| formula | symmetry | system | functional | result | observed |
|---|---|---|---|---|---|
| elemental phosphorus (P) | Pm-3m, no. 221 | - | optB86b-vdW | enthalpy of formation 0.1 eV atom⁻¹ | P (phase not stated): formation enthalpy = -4.2 kcal/mol (relative to solid P4) |
| SrNiSi | Pnma, no. 62 | - | r²SCAN | enthalpy of formation -0.5 eV atom⁻¹ | - |
| Fe2AlB2 | Cmmm, no. 65 | double counting: fixed, kelvin: 600 | PBEsol+DMFT at 600 K with a fixed double counting | DMFT magnetic-ion character of the band-edge states (lesser of the two edge values, 0 if there is no gap or a broad band defines it) 0.0 %; average long-lived magnetic moment of the Fe atoms from DMFT 0.7 μ_B | - |
| NaSiH3 | R3m | - | GGA-PBE | ρ_calc 1.21 g cm⁻³; formation energy ΔE_cp relative to the most competing phases 65 meV atom⁻¹; cohesive energy of the solid 2.50 eV atom⁻¹ | - |
| β-rhenium(IV) chloride | P2/c, no. 13 | +2% [001] uniaxial strain | PBE+D3(BJ) | energy relative to the unstrained structure 0.271 meV atom⁻¹; σ_uniaxial (tensile > 0) 0.305 GPa | - |
| cubic BaSnO3 | Pm-3m | - | GGA-PBE | softest optical mode frequency at q = 0 (negative if unstable) 113.8 cm^-1 | - |
| 211 MAX phase Nb2AlC | - | -1.5% (10-10) biaxial strain | GGA-PBE | theoretical VBM–CBM gap 0.0 eV | unstrained Nb2AlC (P63/mmc): band gap = 0 eV (a metal, no gap) |
| MnPtO3 | R3c, no. 161 | - | r2SCAN+rVV10 | electron effective mass m* 1.29 m0 | - |
| MgCuSi | Pnma | - | r²SCAN | V/N 15 Å³/atom | - |
| Sr2ClF3 | Pn-3m, no. 224 | - | HSE06@PBE | theoretical VBM–CBM gap 7.6 eV | - |
| sodium hafnate (Na2HfO3) | Immm, no. 71 | - | HSE | V/N 12 Å³/atom | - |
| Pt2Mo-type VNi2 | Immm, no. 71 | -1% [100] uniaxial strain | PET-OMAD-S (machine-learned potential) | softest optical mode frequency at q = 0 (negative if unstable) 186.6 cm^-1 | - |
| Zr3Cu4Si2 | P-62m, no. 189 | - | r²SCAN | hyperbolic bandwidth 0.00 eV; chroma √(a*² + b*²) 1; lightness in CIE L*a*b* colour space 78; a* (CIE 1976 L*a*b*) -1; b* (yellowness/blueness) 0.00; minimum principal-axis plasma energy ħω_p,min 2.01 eV | - |
| vanadium oxymonochloride (VOCl) | Pmmn, no. 59 | free-standing 2D crystal, thickness 1 layer | LDA | cleavage energy 0.2 J m-2 | - |
| In2SbN | P-4m2, no. 115 | - | GGA-PBEsol | ρ_calc 6.424 g cm⁻³; nearest-neighbor distance averaged over all atoms 2.371 angstrom; mean bond length at the Sb site for 4-fold coordination 2.879 angstrom; mean bond length at the N site for 4-fold coordination 2.202 angstrom | - |
| rock salt cadmium(II) telluride | Fm-3m, no. 225 | - | HSE | V/N 28 Å³/atom | CdTe (F-43m): volume = 34.01 Å³/atom (diffraction) |
| WMoCSi | P3m1 | - | LDA | average DOS within approximately ±0.2 eV of the Fermi level 0.344 states/eV per atom; ⟨v_F⟩ 4.494 10⁵ m/s | - |
| trihafnium tetranitride (Hf3N4) | Pnma, no. 62 | start: r²SCAN | G0W0@r2SCAN | minimum direct G0W0 band gap (r2SCAN starting point) 1.97 eV; energy difference between the lowest direct and fundamental quasiparticle gaps (G₀W₀, r²SCAN starting point) 0.00 eV | Hf3N4 (I-43d): band gap = 1.8 eV (at an unstated temperature, by x-ray absorption and emission) |
| Na2PtH5 | P4/mmm, no. 123 | - | r2SCAN with the coupling to phonons | electronic specific heat coefficient γ calculated with r2SCAN 1.28 mJ/(mol K²) | - |
| La2Ce2Al3O10 | I4/mmm, no. 139 | - | GGA-PBE | V/N 12 Å³/atom | - |
| fluorite-type strontium dichloride | - | - | GW (G0W0@PBEsol) | theoretical VBM–CBM gap 7.6 eV | band gap = 7.5 eV |
| Ba3TaCuAs4 | Pnma, no. 62 | temperature: 300 | self-consistent phonons (a learned potential corrected by r2SCAN, on DFT's structure as the potential relaxed it when warm) | minimum static SCPH frequency in the supercell at 300 K with a machine-learned potential corrected to r2SCAN -3 cm^-1; SCPH static frequency of the lowest cell-doubling phonon at 300 K with an r2SCAN-corrected MLIP -3 cm^-1; lowest static optical phonon frequency at Γ (SCPH, r²SCAN-corrected potential, 300 K) 2 cm^-1; static ω of the lowest optical phonon at Γ (if polar, T = 300 K, SCPH, r²SCAN-corrected ML potential) 2 cm^-1; anharmonicity measure σ at 300 K from SCPH with an r2SCAN-corrected potential 0.23; volume at 300 K from SCPH with an r2SCAN-corrected machine-learned potential 31.51 Å³/atom | - |
| Pd3H4 | Fm-3m | (100) surface | r2SCAN+rVV10 | work function φ 5.4 eV | - |
| silicon (dopant: aluminum, concentration: 10^20.2 atoms/cm³, growth temperature: 1200 °C) | - | - | VASP (PBEsol with hybrid band edges) | log10 of the hole concentration in cm⁻³ 20.17; common logarithm of the solubility per cubic centimeter 19.59; chemical potential excess over saturation 0.327 eV | - |